Computed values

Within DFT (r2SCAN), Sc3Rh2Ga3Ge in P-62m is found to have a wavelength (dip in reflectance) of 400 nm and a reflectance (dip in reflectance) of 49 %.

Cs6SI4 in R-3c was studied in r²SCAN+rVV10, where its field gradient Vzz (Cs) equals -7.37 ×10²¹ V/m², its field gradient's asymmetry (Cs) equals 0.42, its quadrupole coupling size (Cs) equals 0.611 MHz, its highest NQR line (Cs) equals 0.129 MHz, its field gradient Vzz (S) equals -0.069 ×10²¹ V/m² and its field gradient's asymmetry (S) equals 0.00.

Within DFT (r2SCAN), delta-ZnAu2(CN)4 in C2/c is found to have a gap slope with pressure of -613 meV/GPa, a computed gap slope with log volume of 3.59 eV, a computed least direct gap slope with log volume of 3.59 eV and a hydrostatic bulk modulus of 5.9 GPa. In the lab, ZnAu2(CN)4 (P6422) shows a bulk modulus of 16.7 GPa (give or take 1.6, at 298 K).

Within r²SCAN+D3(BJ), VZrS4 in P2/m is found to have a bulk modulus of 39 GPa.

GaNb6Ti in Amm2 was studied in DFT (r2SCAN) (remark: metallic, and in good metals electrons carry most of the heat), where its electronic thermal conductivity by Wiedemann Franz at 300 K equals 12 W/(m K), its bulk over shear modulus equals 5.02, its longitudinal sound speed equals 5.02 km/s, its transverse sound speed equals 1.99 km/s, its mean sound speed equals 2.26 km/s, its Debye temperature equals 258 K and its minimum lattice thermal conductivity equals 0.74 W/(m K).

Within DFT (r2SCAN), ScBaIO6 in P312 is found to have a field gradient Vzz (Ba) of -9.95 ×10²¹ V/m², a field gradient's asymmetry (Ba) of 0.00, a quadrupole coupling size (Ba) of 56.8 MHz, a highest NQR line (Ba) of 28.4 MHz, a field gradient Vzz (Sc) of 3.07 ×10²¹ V/m² and a field gradient's asymmetry (Sc) of 0.00.

AgTl2LiSe2 in Ibam was studied in r²SCAN+rVV10 shifted to the HSE06 gap, where its refractive index at 589 nm (along a) equals 4.46, its refractive index at 589 nm (along b) equals 4.08 and its refractive index at 589 nm (along c) equals 4.18.

Within DFT-PBEsol, scheelite-type AgTcO4 in I41/a is found to have a volume of 13.1 Å³ per atom. As measured, AgTcO4 (I41/a) has a volume of 13.84 Å³/atom (100 K, diffraction).